Computed values

crystal  space group  system  method  remark  V/N [A^3/atom]  experiment
cubic Au1 Ca2 P1  Fm-3m  -  vdW-DF3-opt2  -  22.2  -
tetragonal Cu1 Ta1  P4/nmm  -  r2SCAN  -  14.8  -
Ca2ZnAsP  Cmc21  -  r2SCAN  -  22.7  -
rhombohedral NiLa2MnO6  -  -  MACE-MPA-0 (machine-learned potential)  -  12.1  -
rhombohedral Pb1 Sn1 Te2  R-3m  -  r2SCAN  -  33.6  -
BeAl2O4  Pnma  on the r2SCAN structure  AFQMC  in a supercell of 28 atoms, carried to the infinite crystal by the RPA  8.2  volume = 8.16 Å³/atom (diffraction)
triclinic Ir1 P2 Si3  P1  -  r2SCAN  -  16.7  -
orthorhombic Au1 Li2  Pnma  -  PBEsol  -  14.8  -
Ag2In3Sn3  C222  -  PBEsol  -  23.3  -
monoclinic Al1 In3 P3 Sb1  Pm  -2.4% strain applied along the [100] axis  r2SCAN  -  26.2  -
monoclinic Nd2V2O4(SeO3)4·H2O  C2/c  -  r2SCAN  -  13.3  volume = 13.22 Å³/atom (293 K, diffraction)
rhombohedral Co3 Mg2 Sn1  R-3m  -  r2SCAN  -  15.5  -
tetragonal Nb8 Rh1 Sb4 Si2  I-42m  -  r2SCAN  -  18.1  -
aluminium nitride  -  -  r2SCAN  -  10.4  volume = 10.43 Å³/atom (diffraction)
orthorhombic Al1 Li2  Cmmm  -  HSE06  -  16.3  -
orthorhombic Cd1 Mg2 S2 Te1  Cmc2_1  biaxially strained by +4.5% in the (001) plane  PBEsol  -  27.2  -
tetragonal mercuric selenide  P4_2/mnm  -  PBEsol  -  30.6  HgSe (F-43m): volume = 28.15 Å³/atom (diffraction)
hexagonal Ag4 Cd1 Sr1  P-6m2  -  r2SCAN  -  22.3  -
triclinic F8 Na1 Sc1 Sn2  P-1  -  r2SCAN+rVV10  -  16.0  -
monoclinic H1 Se1 Te1 Y1  Pm  -  r2SCAN+D3(BJ)  -  27.0  -
Bi3InSe6  R3m  -  r2SCAN+rVV10  -  28.1  -
monoclinic R-31  P2_1  -  r2SCAN+rVV10  -  12.5  volume = 13.39 Å³/atom (30 K, diffraction)
hexagonal Ni1 Ru7  P-6m2  biaxially strained by -1% in the (10-10) plane  PET-OMAD-S (machine-learned potential)  -  12.8  -
HfPdCuSn2  I-4m2  -  vdW-DF-cx  -  19.3  -